First-principles data

AgCuAl in P3m1 | DFT (PBEsol) | Debye temperature from elastic constants 312.0 K
Ru₂AgNi in P4/mmm | r2SCAN meta-GGA | Debye temperature from elastic constants 372.9 K
CuLiClBr in Pm, m/n superlattice, m = 1, n = 1 | DFT (PBEsol) | Debye temperature from elastic constants 186.0 K
NbTaCTe in Imm2 | DFT (PBE) | Debye temperature from elastic constants 381.1 K
Hf4CN3 in Pm-3m | DFT (PBEsol) | Debye temperature from elastic constants 537.2 K
C54-TiSi₂ | DFT (PBEsol) | Debye temperature from elastic constants 739.8 K [measured: Debye temperature 727 K (single crystal, from elastic constants, Hill average of Nakamura's measured single-crystal elastic constants)]
Y₂ScLuO₆ in Cm | DFT (PBEsol) | Debye temperature from elastic constants 338.6 K
ZnSiN2 in P3m1 | DFT (PBE) | Debye temperature from elastic constants 662.8 K
CuSrBaO₂Br in R3m, m/n superlattice, m = 1, n = 1 | MACE-MPA-0+D3(BJ) (machine-learned potential) | Debye temperature from elastic constants 210.9 K
NbTaC₂ in P6̄m2 | DFT (PBEsol) | Debye temperature from elastic constants 502.2 K
Be₂HgS₃ in P3m1 | DFT (PBEsol) | Debye temperature from elastic constants 354.3 K
alpha-MoB₂ | DFT (PBEsol) | Debye temperature from elastic constants 781.5 K [measured: MoB2 (phase not stated): Debye temperature 534 K (calorimetric, low-temperature heat capacity)]
Cu₂AlPt in I4̄m2 | DFT (PBEsol) | Debye temperature from elastic constants 324.6 K
rocksalt ZnO | PET-OMAD-S (machine-learned potential) | Debye temperature from elastic constants 500.2 K [measured: ZnO (P63mc): Debye temperature 416 K]
SnKP in P6₃mc | rev-vdW-DF2 | Debye temperature from elastic constants 247.7 K
RbCl in R3̄m | PET-OMAD-S (machine-learned potential) | Debye temperature from elastic constants 195.4 K [measured: RbCl (NaCl structure, Fm-3m): Debye temperature 168.8 K (0 K, from elastic constants, low-temperature limit)]